Calculated properties

r2SCAN+U+rVV10 run on Tl2Cu3NpF12 (space group R-3m) finished: magnetic moment = 0.11 μB/atom
r2SCAN run on Fe3S2Se4 (space group Pm) finished: pressure derivative of the band gap = 5.9 meV/GPa, theoretical volume deformation potential of the band gap aV = -0.78 eV, theoretical direct-gap volume deformation potential aV = -1.00 eV, bulk modulus −V(∂P/∂V) = 132 GPa
r2SCAN run on Cu2SnS3 (space group Cc) finished: Cu 3d contribution to N(EF) in states per eV per Cu atom = 0.008, Sn 5s contribution to N(EF) in states per eV per Sn atom = 0.00, Sn 5p contribution to N(EF) in states per eV per Sn atom = 0.001, S 3p contribution to N(EF) in states per eV per S atom = 0.005
r2SCAN run on AgPd3Pt2 (space group P4/mmm) finished: magnetic moment = 0.19 μB/atom
r2SCAN+U run on Br8In2NpSr (space group P2/m) finished: maximum sphere-projected spin moment = 3.03 μB
GAM run on As4Ca3Cd2 (space group C2/m), lattice parameters set to Ca3Cd2P4 values finished: theoretical bandgap energy = 0.00 eV
r2SCAN+rVV10 run on C5H8LiNO4 (space group P1) finished: average volume per atom = 8.0 Å3/atom [measured: volume 8.31 Å³/atom (143 K, diffraction)]
r2SCAN with HSE06 band edges run on AsCuSr (space group P6_3/mmc), Cu interstitial, optimal growth conditions for forming the defect finished: E_form at the VBM (q = +2) = 3.10 eV, E_form at the VBM (q = +1) = 2.31 eV, E_form at the VBM (q = 0) = 2.72 eV, E_form at the VBM (q = -1) = 2.84 eV
r2SCAN run on MnPd9Te2 (space group P4/mmm) finished: DOS at EF = 0.67 per eV per atom
r2SCAN with HSE06 band edges run on Hf3La on amorphous HfO2 (remark: a learned potential made the glass; doubtful) finished: p-type SBH = 4.515 eV
r2SCAN run on Ge3Pt2Sc2 (space group Cmcm) finished: average volume per atom = 17.6 Å3/atom
PBEsol run on Li2CaZnSb2 (space group P-4m2) finished: lowest zone-center optical phonon frequency (negative if imaginary) = 52.62 cm-1
r2SCAN run on Rb3AuPb4 (space group Pmmn), (110) surface, ending in half a plane of Rb over Rb and Pb, from the bulk band edges finished: surface IP = 2.34 eV
r2SCAN run on RuY (space group P6_3/mmc) finished: unscreened Drude ħω_p = 5.35 eV, lowest of the three principal unscreened plasma energies = 2.63 eV, first (lowest) plasmon energy = 11.25 eV, total solar absorptance of an opaque surface = 46 %, luminous transmittance T_lum for a 10 nm thin film = 24 %, width of the hyperbolic region = 0.00 eV
r2SCAN run on amorphous Mg19.7Si18.5Ti2.9O51.8N7.1 (remark: a learned potential made the glass) finished: theoretical electronic band gap taking tail states into account = 2.825 eV
r2SCAN run on OSe2VY (001) surface (space group C2/m), terminated by a half-occupied layer of V, with Se beneath finished: average surface stress (fxx + fyy)/2 (positive in tension) = 1.3 N/m
HSE06 run on CuMnO2 (space group P-1), uniaxial strain ∥ [100]: -2% finished: longest Mn–neighbour distance in the first coordination sphere = 1.913 Å, mean ε_trans = 0.530 %
r2SCAN+rVV10 run on K2Se5Ti2 (space group C2/c) finished: enthalpy of formation = -1.38 eV/atom
r2SCAN+rVV10 run on CuRbSeTe2Ti (space group P2_1/m) finished: plasma frequency = 1.01 eV, Fermi velocity vF (rms) = 2.69 ×10⁵ m/s, figure of merit ρ0λ = 148 ×10⁻¹⁶ Ω m², min. plasma freq. = 0.10 eV, largest principal value of ωp = 1.59 eV, product of resistivity and electron mean free path along the most favourable axis = 62.1 ×10⁻¹⁶ Ω m²
r2SCAN+rVV10 run on layered lithium cobalt oxide (space group R-3m) finished: crystal density = 5.17 g/cm^3, formation energy ΔEcp relative to the most competing phases = -68 meV/atom, energy of cohesion = 4.85 eV/atom [measured: density 5.1 g/cm³ (layered, theoretical density)]
r2SCAN run on Ir2NiRh2 (space group Immm) finished: mean imaginary part of the interband dielectric function from 800 to 2500 nm = 103
HSE06 run on Ag2O7SrTa2 (space group Immm) finished: theoretical bandgap energy = 2.64 eV
GAM run on Ge3Ni7Si (space group P-6m2) (remark: doubtful: it includes the strain energy of another functional's geometry) finished: enthalpy of formation = -0.49 eV/atom
r2SCAN run on AlCrS4Zn (space group Imma) finished: average volume per atom = 17.9 Å3/atom